DFT results

With r²SCAN+rVV10, we obtain for Rb10Te4Se (I4/m) a mean Bader effective charge Q_B of Rb of 0.76 e, a mean Bader effective charge Q_B of Te of -1.51 e and a mean Bader effective charge Q_B of Se of -1.54 e.

With DFT-HSE06, we obtain for GaAsO₃ (Cm) an electronic part of the relative permittivity (ε_el) of 3.67, a real part of the refractive index of 1.91, a linear birefringence of 0.057, a sub-gap reflectivity R of 0.099 and an electronic polarizability of 7.01 Å³ per formula unit.

With DFT-r2SCAN, we obtain for Mn6Fe2Co (P21/m) a net magnetization of 0.00 Bohr magnetons per atom.

Experimentally, MgAl2O4 (Fd-3m) has a thermal conductivity of 15.1 W/(m K) (spinel, ceramic). Calculations on MgAl₂O₄ (Fd3̄m) (temperature: 300) with Boltzmann equation in PET-MAD, on a structure that the potential relaxed and DFT didn't yield a coherence (tunnelling) conductivity normalised to total κ_L at 300 K (BTE, MLIP force constants) of 3.38 %, a four-phonon scattering fraction for heat-carrying phonons at 300 K (BTE, MLIP) of 2.2 %, a phonon MFP at 50% of cumulative κ_L at 300 K from the Boltzmann transport equation with an MLIP of 69.8 nm, a κ_L along a at 300 K (MLIP, BTE) of 33.72 W/(m K), a lattice thermal conductivity along the b axis at 300 K from the Boltzmann transport equation with a machine-learning potential of 33.72 W/(m K) and a c-axis phonon thermal conductivity κ_ph at T = 300 K (Boltzmann transport equation, MLFF) of 33.72 W/(m K).

Calculations on SrCa4Ag5 (P4/mmm) (-0.5% biaxial strain in the (001) plane) with DFT-r2SCAN yield a lattice parameter a of 3.733 Å, a cell parameter along the c axis of 18.51 Å, a crystallographic density D_x of 5.069 g/cm^3, an average nearest-neighbor distance of 3.198 Å, a shortest Sr nearest-neighbour distance of 3.374 Å and a maximum distance from Sr to its first-shell neighbors of 3.833 Å.

Experiment gives Ba3SiO5 (I4/mcm) a volume of 16.62 Å³/atom (diffraction). With DFT-PBEsol, we obtain for Ba₃SiO₅ (P4̄3m) a cell volume per atom of 18.2 Å3/atom.

Calculations on a-AsSbSe₃ with r²SCAN+rVV10 (remark: a learned potential made the glass) yield a clamped-ion relative permittivity of 9.73 and a relative permittivity ε_r (static) of 20.4.

In the lab, Cu2ZnGeS4 (I-42m) shows a band gap of 2.25 eV (stannite, 300 K, direct). Calculations on stannite Cu2ZnGeS4 (I-42m) with DD-RSH-CAM with spin-orbit coupling yield a calculated band gap of 2.11 eV.